First-principles data

- tetragonal YMg4Rh2 (P4_2/mnm, no. 136): r2SCAN nearest neighbours (Mg–Rh) 2.67 Å, nearest neighbours (Y–Rh) 2.91 Å
- hexagonal Hf2ZrN (P6_3/mmc, no. 194), neutral N vacancy: r2SCAN change of the net moment by a vacancy 0.00 μB
- tetragonal ordered BeZn0.5Hg0.5S2 (P-42m, no. 111), +1% biaxial (001) strain at constant perpendicular cell length: r2SCAN lowest optical phonon at the zone centre (negative if imaginary) 66.86 cm⁻¹, mean electronic relative permittivity 5.883, long-wavelength refractive index (mean over directions) 2.425, birefringence (extraordinary less ordinary index) 0.055
- tetragonal VMn2Al5 (I4/mmm, no. 139): r2SCAN log moment slope with log volume 2.15, hydrostatic bulk modulus 109 GPa
- tetragonal ScHfAl (P4/nmm, no. 129), cell parameters taken from ScHfSn: r2SCAN resistivity from phonons at 300 K (in the basal plane) 62.84 μΩ cm, resistivity from phonons at 300 K (along c) 145.6 μΩ cm, electron-phonon coupling constant λ 0.525, electrons' mean free path at 300 K 2.908 nm
- orthorhombic BiMnTiO5 (Pbam, no. 55), temperature: 300: HSE06 share of the heat-carrying phonons' scattering that is by four-phonon collisions at 300 K by the Boltzmann equation in HSE06 18.9 %, free path beyond which half of the heat is carried at 300 K by the Boltzmann equation in HSE06 3.0 nm
- monoclinic CuScS2 (C2/m, no. 12): r2SCAN calculated least direct gap 1.16 eV [experiment: CuScS2 (P3m1): smallest direct gap = 2.3 eV (optical absorption)]
- triclinic C8H14F2O5 (P-1, no. 2): r²SCAN+rVV10 electron mass (at 10° from the normal to the ab plane) 2.2 m_e, electron mass (at 10° from b) 5.4 m_e, electron mass (at 9° from a) 9.5 m_e
- film of orthorhombic Pb3O4 (110) on cubic Si (111): r²SCAN+rVV10 shortest distance across 1.62 Å
- tetragonal LaSc2InN4 (P4/mmm, no. 123): PET-MAD-S 1.6 (machine-learned potential) lowest optical phonon at the zone centre (negative if imaginary) -237.2 cm⁻¹
- BaHo2PdO5 (P4/mbm): r2SCAN (remark: without LO-TO splitting) highest zone-center phonon frequency 719 cm⁻¹
- dehydroxylated pyrophyllite (Al2Si4O11), N replacing O, 2i site, fractional coordinates 0.4, 0.18, 0.63, growth regime where this defect forms most readily: r²SCAN+rVV10 with HSE06 band edges formation energy with Fermi level at valence band top (charge 0) 2.54 eV, formation energy with Fermi level at valence band top (charge -1) 4.76 eV